Calculated properties

In the lab, AgI (P63mc) shows a C33 of 35.4 GPa (β, single crystal, 298 K, constant electric field), a C44 of 3.73 GPa (295 K) and a C66 of 3.99 GPa (wurtzite, 298 K).
Q: What does MS2 give for beta-AgI [P6₃mc]?
A: The elastic stiffness constant C33 is 42.0 GPa, the elastic stiffness constant C44 is 4.6 GPa and the elastic stiffness constant C66 is 5.1 GPa.

Q: What does BEEF-vdW give for HfS₂ [P3̄m1] (in the PtS₂ lattice) (remark: doubtful: it relaxed to a cell whose proportions differ from the given one's by over 8%)?
A: The elastic stiffness constant C33 is 40.81 GPa, the elastic stiffness constant C44 is 10.54 GPa and the Poisson's ratio (Voigt–Reuss–Hill average) is 0.232.

Task: estimate the r²SCAN+D4 result for ZrSi₂ [Cmcm].
Answer: elastic stiffness constant C33 303 GPa, elastic stiffness constant C44 113 GPa and elastic stiffness constant C66 118 GPa

Task: estimate the HSE06 result for ScY₂MgC [P4/mmm].
Answer: elastic stiffness constant C33 159.8 GPa, elastic stiffness constant C44 63.75 GPa, Poisson's ratio (Voigt–Reuss–Hill average) 0.209, polycrystalline longitudinal elastic wave velocity vl 6.311 km s⁻¹, S-wave velocity of the polycrystalline material 3.829 km s⁻¹ and elastic-constant Debye temperature TD 442.9 K

Task: estimate the PBEsol result for MoScC₂ [P6₃/mmc].
Answer: elastic stiffness constant C33 416.9 GPa, elastic stiffness constant C44 78.94 GPa, Poisson's ratio (Voigt–Reuss–Hill average) 0.310, polycrystalline longitudinal elastic wave velocity vl 8.042 km s⁻¹, S-wave velocity of the polycrystalline material 4.222 km s⁻¹ and elastic-constant Debye temperature TD 635.4 K

In the lab, YVO4 (I41/amd) shows a C33 of 313.7 GPa (zircon, 300 K, ultrasonic) and a C44 of 48.2 GPa (zircon, 300 K, ultrasonic). In the lab, YVO4 (I41/amd) shows a Poisson's ratio of 0.33 (single crystal, Nd-doped).
Task: estimate the r²SCAN result for YVO4 [I41/amd].
Answer: elastic stiffness constant C33 319.2 GPa, elastic stiffness constant C44 49.98 GPa, Poisson's ratio (Voigt–Reuss–Hill average) 0.332, polycrystalline longitudinal elastic wave velocity vl 7.077 km s⁻¹, S-wave velocity of the polycrystalline material 3.552 km s⁻¹ and elastic-constant Debye temperature TD 500.1 K

Q: What does PBEsol give for SrMgPdGe2 [I-4m2]?
A: The elastic stiffness constant C33 is 140.2 GPa, the elastic stiffness constant C44 is 49.55 GPa, the Poisson's ratio (Voigt–Reuss–Hill average) is 0.253, the polycrystalline longitudinal elastic wave velocity vl is 4.680 km s⁻¹, the S-wave velocity of the polycrystalline material is 2.690 km s⁻¹ and the elastic-constant Debye temperature TD is 326.0 K.

Task: estimate the r²SCAN result for Al₅Ir₂Nb [I4/mmm] (in the NbNi₂Al₅ lattice).
Answer: elastic stiffness constant C33 333.5 GPa, elastic stiffness constant C44 147.9 GPa, Poisson's ratio (Voigt–Reuss–Hill average) 0.252, polycrystalline longitudinal elastic wave velocity vl 6.722 km s⁻¹, S-wave velocity of the polycrystalline material 3.871 km s⁻¹ and elastic-constant Debye temperature TD 533.6 K